Calculated properties

formula & space group & system & theory & result & experimental value \\
\hline
Al$_{5}$Mg$_{3}$Sr$_{4}$ & P6$_{3}$/mmc & - & r2SCAN meta-GGA & states at the Fermi level per eV per atom of its element (Sr 4d) 0.53; states at the Fermi level per eV per atom of its element (Al 3p) 0.33 & - \\
WSe2 & P-6m2 & - & r2SCAN meta-GGA & refractive indices for light polarised (across c) 3.738; refractive indices for light polarised (along c) 2.346 & WSe2 (P63/mmc): refractive index 3.99 (at 1550 nm, in the basal plane, spectroscopic ellipsometry), refractive index 4.5 (at 589 nm, only one index listed) \\
CoPd7 & I4/mmm & - & r2SCAN meta-GGA & net moment 0.55 μB/atom & - \\
GePdSe$_{3}$ & C2/m & at a temperature of 600 K & r2SCAN+rVV10 & frequency below which heat is carried (50%) 54 cm-1; frequency below which heat is carried (90%) 112 cm-1 & - \\
GeNa$_{5}$P$_{3}$ & P2$_{1}$/c & - & r2SCAN meta-GGA & bulk over shear modulus 1.79; longitudinal sound speed 4.87 km/s; transverse sound speed 2.75 km/s; mean sound speed 3.06 km/s; Debye temperature 328 K; minimum lattice thermal conductivity 0.75 W/(m K) & - \\
C$_{10}$H$_{9}$ClO$_{2}$ & P$\bar{1}$ & - & HSE06 hybrid DFT & calculated least direct gap 3.56 eV; calculated band gap with spin-orbit coupling 3.50 eV & - \\
BaPt & P6$_{3}$/mmc & - & HSE06 with spin–orbit coupling & undoped conductivity over relaxation time (a, 300 K) 91 ×10¹⁸ per Ω m s; undoped conductivity over relaxation time (a, 600 K) 91 ×10¹⁸ per Ω m s; undoped conductivity over relaxation time (a, 900 K) 93 ×10¹⁸ per Ω m s; undoped conductivity over relaxation time (c, 300 K) 93 ×10¹⁸ per Ω m s; undoped conductivity over relaxation time (c, 600 K) 120 ×10¹⁸ per Ω m s; undoped conductivity over relaxation time (c, 900 K) 150 ×10¹⁸ per Ω m s & - \\
AuGaPSr$_{2}$ & P2$_{1}$/m & - & r2SCAN+rVV10 & interband ε2 (3 eV) 10; interband ε2 (5 eV) 5.9 & - \\
B$_{6}$Co$_{2}$Lu$_{5}$ & R$\bar{3}$m & - & r2SCAN meta-GGA & width of the hyperbolic range of photon energy 0.00 eV; chroma C* 5; lightness L* 75; redness a* -3; yellowness b* -3; least plasma energy over polarisations 1.57 eV & - \\
clinopyroxene GeMnO$_{3}$ & - & - & r2SCAN+U & energy of formation -2.00 eV/atom & - \\
Ti2FeCoSb2 & P-4m2 & neutral Co-on-Fe antisite, 24-atom cell, from the pure elements & r2SCAN meta-GGA & defect formation energy -0.96 eV & - \\
GePuTe$_{4}$Tl$_{2}$ & P2/m & - & r2SCAN+rVV10 & states at the Fermi level 0.14 per eV per atom & - \\